First-principles data

compound	symmetry	case	theory	remark	result	measured
rock-salt magnesium sulfide	-	+2% biaxial strain parallel to (001), zero out-of-plane strain	DFT (PBE)	-	CBM effective mass 0.35 m_e	-
Bi$_8$O$_9$Se$_3$	Imm2	-	DFT (PBEsol)	-	atomic volume 18.3 A^3/atom	-
Mg$_2$Cd	Fm-3m	-	DFT (r2SCAN)	-	ΔE$_f$ 0.05 eV/atom	-
AgMoO$_2$(AsO$_4$)	Pna2$_1$	-	r2SCAN with independent particles and HSE06's gap	-	IPA optical dielectric constant 4.33; Abbe coefficient 16.1; spread in the absorption edge across light polarizations 0.07 eV; optical absorption coefficient α at 589 nm 0.00 per μm	-
NaNiO2	Imma	-	r2SCAN+U	-	ΔE$_f$ -1.30 eV/atom	-
Mg$_5$Zn$_3$Ta$_4$O$_{18}$	P3	-	hybrid DFT (HSE06)	-	calculated E$_{gap}$ 5.51 eV	-
rock-salt sodium bromide	-	ε$_{biax}$ = -0.5% in the (110) plane	hybrid DFT (HSE06)	-	calculated min. direct gap 5.277 eV	unstrained NaBr (Fm-3m): band gap = 7.7 eV (single crystal)
Rb5Nb4VO15	P1	-	r2SCAN+rVV10	-	calculated E$_{gap}$ 2.10 eV	-
L12 ScAl3	Pm-3m	at 2.5 GPa	DFT (r2SCAN)	-	electron-phonon resistivity at 300 K 5.7 μΩ-cm	-
HfSn$_2$S$_4$Se$_2$	Cm	2D form, 2-layer	PET-OMAD-S+D3(BJ) (machine-learned potential)	-	cleaving energy 0.57 J/m^2	-
LiCa$_2$Pt	Fm-3m	-	DFT (PBE)	-	ρ$_{calc}$ 5.05 g cm⁻³; energy above the convex hull of competing phases 64 meV per atom; cohesion energy 3.26 eV/atom; DOS(E$_F$) 0.68 per eV per atom	-
YPt$_2$	Cmcm	-	DFT (PBEsol)	-	electron-phonon resistivity at 300 K 11.8 μΩ-cm	-
Si$_2$GeC	P-4m2	-	DFT (PBEsol)	-	ρ$_{calc}$ 3.918 g cm⁻³; mean NN distance 2.062 angstrom; C–neighbour distance averaged over the 4 closest atoms 1.979 angstrom; Ge–neighbour distance averaged over the 4 closest atoms 2.311 angstrom	-
NaYSe$_2$	R-3m	ε$_{biax}$ = -0.8% in the (0001) plane	HSE06@PBE	-	calculated min. direct gap 3.730 eV	-
shandite-type Ni3Sn2S2	R-3m	+1.2% uniaxial strain along [0001]	DFT (r2SCAN)	-	N(E) within ~0.2 eV of E$_F$ 0.454 states/eV per atom; strain energy 0.999 meV per atom; uniaxial stress (tension positive) 1.600 GPa	-
CaCl2-type calcium bromide	Pnnm	uniaxially strained by -0.5% along [010]	HSE06@PBE	-	calculated E$_{gap}$ 5.98 eV	-
ordered PbS$_{0.5}$Se$_{0.5}$ (100)	Pmn2$_1$	d$_{slab}$ = 8.6 Å	DFT (PBEsol)	-	CBM depth below vacuum 3.56 eV	-
GaAl3O6	R-3	-1% biaxial strain in the (0001) plane	DFT (PBEsol)	without LO-TO splitting	maximum zone-center phonon frequency (no LO-TO splitting) 721 cm^-1	-
GdIrP	I4$_1$md	-	DFT (r2SCAN)	-	ρ$_{calc}$ 11.09 g cm⁻³; cohesion energy 6.14 eV/atom; DOS(E$_F$) 0.47 per eV per atom	-
SrCu$_2$O$_2$	I4$_1$/amd	-	hybrid DFT (HSE06)	-	calculated E$_{gap}$ 3.12 eV	band gap = 3.34 eV (polycrystal, spectroscopic ellipsometry)
NbCuSiH	P4/nmm	-	DFT (r2SCAN)	-	ΔE$_f$ -0.23 eV/atom	-
HgTaS2	P63/mmc	-	rev-vdW-DF2	-	ΔE$_f$ -0.84 eV/atom	-
BaMgMnBi$_2$	P3m1	-	DFT (r2SCAN)	-	net magnetic moment μ 0.00 μB/atom	-
aluminum tantalate (AlTaO$_4$)	I4$_1$md	-	hybrid DFT (HSE06)	-	calculated minimum direct energy gap 4.35 eV; ρ$_{calc}$ 7.32 g cm⁻³; energy above the convex hull of competing phases 51 meV per atom	AlTaO4 (alumotantite, Pbcn): density = 7.47 g/cm³